Simulation summary

Compound  Space group  System  measured  Functional  Remark  Mean atomic volume [Å³/atom]
orthorhombic Ge1 Mg1 Sc1  Pnma  -  -  r2SCAN  -  19.5
hexagonal C2 Cu1 Sb1 Ti4  P6̄m2  -  -  vdW-DF-cx  -  13.7
pyrite-type ZnSe₂  -  -  -  r2SCAN  -  20.9
trigonal Ca1 Ge2  P3̄m1  -  -  r2SCAN  -  23.7
CaScSe2  P4/mmm  -  -  LDA  -  21.4
MgNiGe  I4/mmm  -  MgNiGe (Pnma): volume 15.25 Å³/atom (293 K, diffraction)  r2SCAN  -  15.6
orthorhombic Ni1 Ru5 W2  Amm2  (001) biaxial strain, ε = +1%  -  r2SCAN  -  13.8
tetragonal Ge2 Pd7 Sn1  I4/mmm  -  -  PET-MAD-S 1.6 (machine-learned potential)  -  16.2
triclinic Li4 P2 Pd1 S8  P1̄  -  -  r2SCAN  -  20.8
monoclinic Hf2 La1 N4 Nb1  P2₁/m  -  -  r2SCAN  -  12.7
tetragonal Ga9 Hf2 Mg1  P4/mmm  -  -  r2SCAN  -  17.0
tetragonal Ag1 Fe1 S2  I4̄  -  Ag1 Fe1 S2 (I-42d): volume 20.04 Å³/atom (diffraction)  PET-OMat-S (machine-learned potential)  -  20.2
chalcopyrite AgGaSe₂  I4̄2d  -  volume 24.26 Å³/atom (diffraction)  PBEsol  -  24.2
monoclinic F8 Pu2 Y1  C2/m  -  -  r²SCAN+U  -  16.9
hexagonal C2 Se1 Sn1 Zr4  P6̄m2  -  -  vdW-DF3-opt2  -  17.1
Mg3Al13  Amm2  -  -  r2SCAN  -  17.0
Pd3Si  Pnma  -  -  PBEsol  -  14.2
hexagonal Pb1 Po1  P6₃/mmc  -  Pb1 Po1 (Fm-3m): volume 35.77 Å³/atom (diffraction)  r²SCAN+rVV10  -  36.5
cubic Ag1 Ba1 Pd1 Sr1  F4̄3m  -  -  HSE06  -  30.4
α-HfNBr  -  -  volume 21.12 Å³/atom (diffraction)  r²SCAN+rVV10  -  21.0
tetragonal N2 Nb1 Ta3 Zr2  P4mm  (001) biaxial strain, ε = -1.6%  -  PBEsol  -  14.8
monoclinic Co3 Mn1 Se4  Cm  -  -  r²SCAN+rVV10  -  21.8
tetragonal Ag1 Au1 In2 Se4  I4̄2m  -  -  r²SCAN+rVV10  -  27.4
Ca2Y8Th2C15  P2/m  -  -  PBEsol  -  16.0
CoP2O6  P-31m  -  CoP2O6 (C2/c): volume 11.84 Å³/atom (diffraction)  PBEsol  not the ground state  8.6
monoclinic Hf1 Ir6 Sc4 Ti1  C2/m  (100) biaxial strain, ε = -0.5%  -  PET-OMat-S (machine-learned potential)  -  16.7
trigonal Ge4 Ni1  P3̄m1  -  -  r2SCAN  -  18.4
orthorhombic As1 Ca1 Sb1 Sr1 Zn1  Cmc2₁  -  -  r²SCAN+rVV10  -  26.8
monoclinic Hg1 Pb2 S2 Te1  Cm  -  -  WC  -  27.8
trigonal Ag1 Cl6 Np1 Rb1  P3̄1c  -  -  r²SCAN+U  -  33.9
tetragonal Ge1 Si3 W1 Zr1  P4mm  -  -  BEEF-vdW  -  15.4
Sr2Ta2O7  Cmcm  at 15 GPa  Sr2Ta2O7 (Cmc21) at ambient pressure: volume 13.84 Å³/atom (diffraction)  r2SCAN  -  12.6